Within r2SCAN+rVV10, Br5 Li1 Th1 (space group C2/c) is found to have an energy above the convex hull of 99 meV atom⁻¹, an E_coh per atom of 4.01 eV/atom, a density ρ of 4.23 g/cm³ and a DFT+SOC formation energy of -1.807 eV/atom.
Within Stillinger-Weber (force field), the (110) surface of CdS (space group P42/mnm) (17.5 Å film) is found to have a specific surface energy of 0.90 J m⁻².
Within HSE06+SOC, n-type carriers in ordered Cd₀.₈Zn₀.₂O (space group I4) is found to have a thermopower at 600 K for a doping level of 1e+18 cm⁻³ of -361 μV K⁻¹, a thermopower at 600 K for a doping level of 1e+19 cm⁻³ of -176 μV K⁻¹ and a thermopower at 600 K for a doping level of 1e+20 cm⁻³ of -53 μV K⁻¹.
ordered Li₂ZrSe₁.₅S₁.₅ (space group Cm) was studied in DFT-r2SCAN (remark: without LO-TO splitting), where its highest Γ-point phonon frequency equals 444 1/cm.
Ni4 P4 Zr5 (space group I4/m) was studied in DFT-r2SCAN, where its interband imaginary permittivity ε″ at 3 eV equals 13 and its interband imaginary permittivity ε″ at 5 eV equals 10.
Sc3 Sn1 (space group P6₃/mmc) was studied in DFT-r2SCAN, where its ρλ product along the least favorable axis equals 29.2 ×10⁻¹⁶ Ω m² and its spin polarization P of the electric current equals -24 %.
Mobile holes (h⁺) in Ga1 H2 K1 (space group Cmcm) was studied in HSE06+SOC, where its thermopower at 900 K for a doping level of 1e+18 cm⁻³ equals 699 μV K⁻¹, its thermopower at 900 K for a doping level of 1e+19 cm⁻³ equals 500 μV K⁻¹, its thermopower at 900 K for a doping level of 1e+20 cm⁻³ equals 300 μV K⁻¹ and its thermopower at 900 K for a doping level of 1e+21 cm⁻³ equals 88 μV K⁻¹.
Within r2SCAN+rVV10, Ba4 O1 P1 Sb1 (space group I4mm) is found to have an average QTAIM atomic volume of Ba of 29.3 Å3, an average QTAIM atomic volume of Sb of 58.2 Å3, an average QTAIM atomic volume of P of 46.2 Å3 and an average QTAIM atomic volume of O of 16.3 Å3.
Within r2SCAN+rVV10 with HSE06 band edges, an O_Te center in Ge1 Rh1 Te3 (space group R-3) is found to have an acceptor ionization energy (0/-) of 0.41 eV and a (0/-) level's depth below the conduction band minimum of 0.19 eV.
IrPdZnSn (space group I-4m2) was studied in DFT-r2SCAN, where its σ_abs/V for a small spherical nanoparticle in water at λ = 400–700 nm equals 19 μm²/μm³ and its σ_abs/V for a small spherical nanoparticle in water at λ = 700–1350 nm equals 6.6 μm²/μm³.
Within r2SCAN+rVV10, Sb2Po2S (space group R-3m) is found to have an electronic DOS at the Fermi energy of 0.001 per eV per atom.
Rb3Ce3CdS8 (space group R-3m) was studied in r2SCAN+rVV10, where its electronic DOS at the Fermi energy equals 0.92 per eV per atom.
Within DFT-r2SCAN, NiAu8 (space group I4/mmm) (-1% uniaxial strain along [100]) is found to have a c lattice constant of 4.050 Å, a density ρ of 17.94 g/cm³, an average nearest-neighbor distance ⟨dNN⟩ of 2.808 Å, a shortest Au nearest-neighbour distance of 2.779 Å, a longest center-to-vertex distance in the Au coordination polyhedron of 2.994 Å and a mean strain normal to the load axis of 0.443 %.
Within DFT-r2SCAN, the 193Ir Mössbauer effect in Fe2 Ir1 Ti1 (space group F-43m) is found to have a δ(Ir) relative to metallic Ir of 1.66 mm/s and an Ir quadrupole splitting of 0.00 mm/s.
Within r2SCAN+rVV10 with HSE06 band edges, Pa-3 SrN2O6(110) on P-4m2 CdZnTe2(100) [zincblende (110)] is found to have a VBM of SrN₂O₆ relative to CdZnTe₂ of -3.92 eV and a CBM of SrN₂O₆ relative to CdZnTe₂ of 0.33 eV.
CaPdVO5 (space group P-1) was studied in r2SCAN shifted to the HSE06 gap, where its n(589 nm) at 24° from c equals 1.83, its n(589 nm) at 48° from the a axis equals 2.27 and its refractive index at 589 nm for light polarized at 12° to b equals 2.53.
Within DFT-r2SCAN, a (110)-oriented surface of As2 In1 K2 Li1 (space group Cmce) (9.9 Å thick layer) is found to have a surface ionization potential (IP) of 3.62 eV.
A (100) film of ZrRh2 (about 11 Å thick, with Ru for the outermost Rh) was studied in DFT-r2SCAN, where its workfunction equals 3.90 eV.
Within r2SCAN+rVV10, Ca12Al14O33 (space group I-4) is found to have a lattice parameter a of 11.972 Å and a c lattice constant of 11.876 Å.
Within r2SCAN+SOC, mobile holes (h⁺) in Ho1 Li1 O2 (space group P2₁/c) is found to have a thermopower at 600 K for a doping level of 1e+18 cm⁻³ of 809 μV K⁻¹, a thermopower at 600 K for a doping level of 1e+19 cm⁻³ of 611 μV K⁻¹, a thermopower at 600 K for a doping level of 1e+20 cm⁻³ of 412 μV K⁻¹ and a thermopower at 600 K for a doping level of 1e+21 cm⁻³ of 213 μV K⁻¹.
Fe1 Ir4 Rh3 (space group C2/m) was studied in DFT-r2SCAN, where its Fermi-level DOS projected onto Fe 3d orbitals (per eV per Fe atom) equals 0.69, its Fermi-level DOS projected onto Rh 4d orbitals (per eV per Rh atom) equals 1.08 and its Fermi-level DOS projected onto Ir 5d orbitals (per eV per Ir atom) equals 0.86.
magnesium orthovanadate (space group Cmce) was studied in DFT-r2SCAN, where its lattice parameter a equals 6.031 Å, its length of lattice vector b equals 11.44 Å, its c lattice constant equals 8.290 Å, its density ρ equals 3.517 g/cm³, its average nearest-neighbor distance ⟨dNN⟩ equals 1.788 Å and its shortest V nearest-neighbour distance equals 1.694 Å. Experiment gives it a = 6.065, b = 11.442, c = 8.316 Å (orthorhombic, powder XRD, on the paper's own axes) and a density of 3.473 g/cm³ (orthorhombic, calculated crystallographic density).
Within DFT-r2SCAN, Ce2 O6 Th1 (space group Immm) is found to have a hole mass along the b-axis of 1.3 m0, a hole effective mass along [100] of 1.5 m0 and a m*h,∥c of 2.3 m0.
Ge2 Sb2 Se5 (space group P-3m1) was studied in HSE06+SOC, where its σ/τ (undoped, 300 K) equals 5.2 ×10¹⁸ per Ω m s, its σ/τ (undoped, 600 K) equals 10 ×10¹⁸ per Ω m s and its σ/τ (undoped, 900 K) equals 15 ×10¹⁸ per Ω m s.
Within DFT-r2SCAN, delta-Ni2Al3 (space group P-3m1) is found to have a per-axis rms displacement of Ni atoms from equilibrium at 298 K of 0.063 Å and a per-axis rms displacement of Al atoms from equilibrium at 298 K of 0.073 Å.
Within DFT-r2SCAN, Hg1 In4 Se1 Te2 (space group P2/m) is found to have a shortest Se nearest-neighbour distance of 2.920 Å and a longest center-to-vertex distance in the Se coordination polyhedron of 2.989 Å.
Co2 La2 O7 (space group I-4) was studied in DFT-HSE06, where its maximum absolute site-projected moment within Co spheres equals 2.44 μB and its maximum absolute site-projected moment within O spheres equals 0.15 μB.
A Cr_Cd center in tricadmium silicate (space group P4/nmm) (growth environment most conducive to this defect, lattice site 2c (0.25, 0.25, 0.46)) was studied in r2SCAN with HSE06 band edges (remark: further charges may be stable), where its defect formation energy ΔHD,q (q = +4, EF = EV) equals -3.46 eV, its defect formation energy ΔHD,q (q = +3, EF = EV) equals -4.15 eV, its defect formation energy ΔHD,q (q = +2, EF = EV) equals -3.54 eV and its defect formation energy ΔHD,q (q = +1, EF = EV) equals -2.15 eV.
the InSe/PbI₂ vdW heterojunction was studied in r2SCAN+rVV10 with HSE06 band edges, where its CBM of InSe relative to PbI₂ equals 0.183 eV.
Cr1 Se3 (space group P2₁/m) was studied in r2SCAN+rVV10, where its maximum local spin magnetic moment μ_spin within a sphere equals 2.52 μB.
Within r2SCAN+rVV10, Cu1 Lu1 O8 W2 (space group P2/c) is found to have a bulk elastic modulus of 125 GPa.
BaSrAgSbO6 (space group I-4) was studied in DFT-HSE06, where its bulk elastic modulus equals 118 GPa.